## FeTa8 (space group I4/mmm)
DFT (r2SCAN) results
mean atoms-in-molecules (AIM) basin volume for Ta: 17.5 Å^3
mean atoms-in-molecules (AIM) basin volume for Fe: 15.4 Å^3

## CuMgP (space group F-43m)
DFT (r2SCAN) results
E_form: -0.46 eV/atom

## In2Se3-oct/MoSi2N4 heterobilayer
r2SCAN+rVV10 results
interlayer binding energy: 16.4 meV/Å²
vdW gap width: 3.37 Å
potential step due to the interface dipole: 0.303 eV

## ZnNi5B2 (space group Immm)
DFT (r2SCAN) results
n(Ni 3d) per atom summed over filled states: 8.8
barycentre of the filled part of the Ni 3d band referenced to the Fermi energy: -2.35 eV
n(Zn 3d) per atom summed over filled states: 10
barycentre of the filled part of the Zn 3d band referenced to the Fermi energy: -7.38 eV
n(B 2p) per atom summed over filled states: 2.7
barycentre of the filled part of the B 2p band referenced to the Fermi energy: -4.73 eV

## TlVO9S2 (space group P212121), chlorine on the oxygen site (Cl_{O}), site 4a at 0.21 0.23 0.62
r2SCAN with HSE06 band edges results
remark: further charges may be stable
(+1/0) charge transition level above the VBM: 1.70 eV
(+1/0) charge transition level below the CBM: 1.02 eV

## chalcopyrite SnZnP2 (space group I-42d), vacant zinc site (VZn)
r2SCAN with HSE06 band edges results
remark: further charges may be stable
(+2/+1) charge transition level above the VBM: 0.21 eV
(+2/+1) charge transition level below the CBM: 1.46 eV
(+1/0) charge transition level above the VBM: 0.52 eV
(+1/0) charge transition level below the CBM: 1.15 eV
(0/-2) charge transition level above the VBM: 0.67 eV
(0/-2) charge transition level below the CBM: 1.01 eV

## Y2Sn3 (space group Cmcm)
DFT (PBEsol) results
density of states N(E) averaged over approximately EF ± 0.2 eV: 0.559 states/eV per atom

## MnNb2Ti3 (space group P21/m)
DFT (r2SCAN) results
mean atoms-in-molecules (AIM) basin volume for Ti: 13.2 Å^3
mean atoms-in-molecules (AIM) basin volume for Nb: 20.4 Å^3
mean atoms-in-molecules (AIM) basin volume for Mn: 20.6 Å^3

## TiSc2CaO6 (space group R3), lithium on the calcium site (LiCa)
r2SCAN with HSE06 band edges results
number of singly occupied orbitals in the +1 charge state: 0.00
number of singly occupied orbitals in the 0 charge state: 1
number of singly occupied orbitals in the -1 charge state: 0.00

## Sc6Tl2Sb3Se6 (space group P-31m)
DFT (r2SCAN) results
E_form: -1.39 eV/atom

## InAgP2Se6 (space group P-31c)
r2SCAN+rVV10 results
phonon cutoff frequency: 458 cm-1
average phonon frequency: 172 cm-1
Debye temperature from the mean phonon frequency: 330 K
largest phonon band gap: 115 cm-1
zero-point vibrational energy: 32.0 meV atom⁻¹
cV(298 K): 0.303 kJ/(kg K)

## Co5VTi4 (space group P4/mmm)
DFT (r2SCAN) results
interband part of Im ε(ω) at a photon energy of 0.5 eV: 43
interband part of Im ε(ω) at a photon energy of 0.75 eV: 22
interband part of Im ε(ω) at a photon energy of 1 eV: 16
interband part of Im ε(ω) at a photon energy of 1.25 eV: 13
interband part of Im ε(ω) at a photon energy of 1.5 eV: 17
interband part of Im ε(ω) at a photon energy of 2 eV: 20

## C12H28N6NiO6 (space group P-1)
r2SCAN+rVV10 results
n(N 2p) per atom summed over filled states: 3.3
occupied N 2p band centre relative to the VBM: -6.58 eV
n(H 1s) per atom summed over filled states: 0.6
occupied H 1s band centre relative to the VBM: -6.63 eV
n(Ni 3d) per atom summed over filled states: 8.4
occupied Ni 3d band centre relative to the VBM: -2.35 eV

## Mn7EuO12 (space group Im-3)
r2SCAN+U results
n(O 2p) per atom summed over filled states: 5.0
barycentre of the filled part of the O 2p band referenced to the Fermi energy: -4.50 eV

## Ti4RhGa3 (space group P4/mmm)
DFT (r2SCAN) results
n(Ti 3d) per atom summed over filled states: 2.9
barycentre of the filled part of the Ti 3d band referenced to the Fermi energy: -1.90 eV
n(Rh 4d) per atom summed over filled states: 8.3
barycentre of the filled part of the Rh 4d band referenced to the Fermi energy: -3.32 eV
n(Ga 4s) per atom summed over filled states: 1.2
barycentre of the filled part of the Ga 4s band referenced to the Fermi energy: -7.21 eV

## layered hexagonal MoMgN2, -1% uniaxial strain along [0001]
DFT (r2SCAN) results
volume per atom: 9.6 Å³ per atom
experimental value: unstrained MoMgN2 (P63/mmc): volume 9.68 Å³/atom (298 K, diffraction)

## Ba3Pd2Sn2 (space group Pbcm), 119Sn Mössbauer spectrum
DFT (r2SCAN) results
site-averaged isomer shift δIS (CaSnO3 or SnO2 reference): 1.88 mm/s

## Co7Mn9 (space group Pm-3m)
DFT (r2SCAN) results
D(EF): 0.62 per eV per atom

## Ca8Sr3Ba (space group Cm)
DFT (r2SCAN) results
elastic constant C11: 21.2 GPa
elastic constant C12: 12.1 GPa
elastic constant C13: 11.8 GPa
elastic constant C22: 29.0 GPa
elastic constant C23: 2.0 GPa
elastic constant C33: 31.0 GPa

## Ca3Mg2Cu2P4 (space group P-3m1)
optPBE-vdW results
hole conductivity effective mass (directional harmonic mean): 0.202 m0

## HgCuTi2 (space group P4/nmm)
DFT (r2SCAN) results
remark: the magnetic order is undecided
magnetization M: 0.00 μ_B/atom

## cubic double perovskite TaScBa2O6, vacant oxygen site (VO)
hybrid DFT (HSE06) results
remark: further charges may be stable
(+2/+1) charge transition level above the VBM: 3.27 eV
(+2/+1) charge transition level below the CBM: 1.38 eV
(+1/0) charge transition level above the VBM: 4.16 eV
(+1/0) charge transition level below the CBM: 0.50 eV

## EuMnOSe (space group Cmc21)
DFT (r2SCAN) results
zz component of the Se electric-field-gradient tensor in its principal axis system: -5.93 ×10²¹ V/m²
electric field gradient asymmetry η at the selenium nucleus: 0.13

## orthorhombic Ba2SiO4 (space group Pnma), site: Ba1
r2SCAN+U ΔSCF, scaled to measurement results
estimated position of the lowest-energy 4f–5d absorption of trivalent cerium: 3.87 eV